Calculated properties

According to vdW-DF-cx, B2 FeRh has an elastic constant C12 of 173.0 GPa, an elastic constant C44 of 110.0 GPa, a largest spin moment on one atom of 3.192 μB, a Poisson's ratio (Hill average) of 0.330, a longitudinal speed of sound in a polycrystal of 5.566 km/s and a transverse speed of sound in a polycrystal of 2.803 km/s. Experiment gives FeRh (Pm-3m) an ordered moment of 3 μB (CsCl structure, for Fe, neutron scattering). According to r²SCAN, AgCaEuMg (F-43m) (remark: not the ground state) has an elastic constant C12 of 24.54 GPa, an elastic constant C44 of 19.09 GPa, a largest spin moment on one atom of 6.980 μB, a Poisson's ratio (Hill average) of 0.305, a longitudinal speed of sound in a polycrystal of 3.180 km/s and a transverse speed of sound in a polycrystal of 1.683 km/s. At the r²SCAN level, L12 CrPt₃ (Pm-3m) shows an elastic constant C12 of 184.4 GPa, an elastic constant C44 of 105.3 GPa, a largest spin moment on one atom of 3.183 μB, a Poisson's ratio (Hill average) of 0.326, a longitudinal speed of sound in a polycrystal of 4.491 km/s and a transverse speed of sound in a polycrystal of 2.284 km/s. Experimentally, CrPt3 (Pm-3m) has an ordered moment of 2.88 μB (for Cr, polarized neutron diffraction).